Calculated properties

Au1 B1 O2 in P21 by DFT-r2SCAN -> average volume per atom 10.7 A^3/atom
fcc Pd (110) on orthorhombic BiVO4 (010) by r²SCAN+rVV10 -> minimum interfacial distance 2.04 Å, interface dipole Δ -0.496 eV
K1 O6 Sc1 Si2 in C2/c by DFT-r2SCAN -> bulk modulus 120 GPa
La1 Nb1 O4 in F-43m by DFT-PBEsol -> average volume per atom 35.3 A^3/atom [measured: La1 Nb1 O4 (C2/c): volume 13.95 Å³/atom (diffraction)]
Sr2AgCu3As4 in C222 by DFT (LDA) -> density of states N(E) averaged over approximately EF ± 0.4 eV 0.340 states/eV per atom
Al3 Ga3 Sc2 in Pmmm by DFT-r2SCAN -> minimum Ga–Al interatomic distance 2.84 Å, minimum Sc–Ga interatomic distance 2.86 Å, minimum Sc–Al interatomic distance 2.87 Å
15R-ZnS, temperature: 300 by DFT-PBEsol -> largest eigenvalue of the κl tensor at 300 K (Peierls–Boltzmann equation, DFT-PBEsol) 36.45 W/(m·K), average κL at 300 K without isotope scattering (PBEsol, phonon BTE) 40.17 W/(m·K), relative contribution of four-phonon processes to the scattering of heat-carrying modes at 300 K, from the Boltzmann transport equation with the PBEsol functional 27.0 %, phonon mean free path at 50% cumulative lattice thermal conductivity at 300 K (BTE, PBEsol) 377.7 nm, PBEsol lattice thermal conductivity κa at T = 300 K from the Peierls–Boltzmann equation 35.47 W/(m·K), κL along b at 300 K (BTE, PBEsol) 35.47 W/(m·K) [measured: ZnS (wurtzite, P63mc): thermal conductivity 27 W/(m K) (in the basal plane)]
Br3 I3 Nb1 Tl1(11-20) surface in R3 by r²SCAN+rVV10 -> E_surf 0.17 J/m^2